Q: What does r2SCAN meta-GGA give for Sc$_3$As$_2$S in P-3m1?
A: The energy above hull is 12 meV/atom, the cohesive energy is 5.25 eV/atom, the states at Fermi level is 0.29 per eV per atom, the unenhanced Sommerfeld coefficient is 4.14 mJ/(mol K²) and the density is 4.47 g/cm³.

Q: What does r2SCAN meta-GGA give for ScMnCu4 in F-43m?
A: The energy above hull is 19 meV/atom, the cohesive energy is 3.98 eV/atom, the states at Fermi level is 0.57 per eV per atom, the unenhanced Sommerfeld coefficient is 8.04 mJ/(mol K²) and the density is 7.09 g/cm³.

Task: estimate the r2SCAN meta-GGA result for Sc$_3$Sb in Pmmn.
Answer: energy above hull 107 meV/atom, cohesive energy 4.22 eV/atom, states at Fermi level 0.60 per eV per atom, unenhanced Sommerfeld coefficient 5.68 mJ/(mol K²), density 4.74 g/cm³ and formation energy with spin-orbit coupling -0.566 eV/atom

Task: estimate the r2SCAN meta-GGA result for AlAuMg in Pnma.
Answer: energy above hull 0.0 meV/atom, cohesive energy 3.43 eV/atom, states at Fermi level 0.32 per eV per atom, unenhanced Sommerfeld coefficient 2.28 mJ/(mol K²), density 7.64 g/cm³ and formation energy with spin-orbit coupling -0.553 eV/atom

Task: estimate the r2SCAN+rVV10 result for La$_6$AsP$_3$Se$_2$ in C2/m.
Answer: energy above hull 0.0 meV/atom, cohesive energy 5.75 eV/atom, states at Fermi level 0.32 per eV per atom, unenhanced Sommerfeld coefficient 9.1 mJ/(mol K²) and density 5.72 g/cm³

Task: estimate the r2SCAN meta-GGA result for Zn$_5$Ni$_2$Sr$_5$ in C2/m.
Answer: energy above hull 67 meV/atom, cohesive energy 2.27 eV/atom, states at Fermi level 0.69 per eV per atom, unenhanced Sommerfeld coefficient 19.4 mJ/(mol K²) and density 4.57 g/cm³

Q: What does r2SCAN meta-GGA give for Pd$_4$NiMg$_5$ in P4/mmm?
A: The energy above hull is 16 meV/atom, the cohesive energy is 3.55 eV/atom, the states at Fermi level is 0.30 per eV per atom, the unenhanced Sommerfeld coefficient is 7.1 mJ/(mol K²) and the density is 6.58 g/cm³.

Q: What does r2SCAN meta-GGA give for CoFeBaAs$_2$ in I-4m2?
A: The energy above hull is 48 meV/atom, the cohesive energy is 4.08 eV/atom, the states at Fermi level is 0.39 per eV per atom, the unenhanced Sommerfeld coefficient is 4.55 mJ/(mol K²) and the density is 6.43 g/cm³.

Task: estimate the r2SCAN meta-GGA result for Ru$_3$YB$_2$ in P6/mmm.
Answer: energy above hull 9 meV/atom, cohesive energy 6.40 eV/atom, states at Fermi level 0.60 per eV per atom, unenhanced Sommerfeld coefficient 8.46 mJ/(mol K²) and density 8.76 g/cm³
Experimentally, it has a Sommerfeld coefficient of 14.88 mJ/(mol K²) (at a low temperature, from the heat capacity, on a polycrystal).

Task: estimate the r2SCAN meta-GGA result for Al$_2$Mg$_2$La in I4/mmm.
Answer: energy above hull 24 meV/atom, cohesive energy 3.21 eV/atom, states at Fermi level 0.32 per eV per atom, unenhanced Sommerfeld coefficient 3.75 mJ/(mol K²) and density 3.31 g/cm³

Q: What does r2SCAN meta-GGA give for Pt2Ag3 in R-3m?
A: The energy above hull is 1 meV/atom, the cohesive energy is 4.06 eV/atom, the states at Fermi level is 0.37 per eV per atom, the unenhanced Sommerfeld coefficient is 4.35 mJ/(mol K²), the density is 14.65 g/cm³ and the formation energy with spin-orbit coupling is -0.055 eV/atom.

Task: estimate the r2SCAN meta-GGA result for Cu5Au2Zn2 in C2.
Answer: energy above hull 34 meV/atom, cohesive energy 3.33 eV/atom, states at Fermi level 0.26 per eV per atom, unenhanced Sommerfeld coefficient 5.49 mJ/(mol K²), density 11.65 g/cm³ and formation energy with spin-orbit coupling -0.086 eV/atom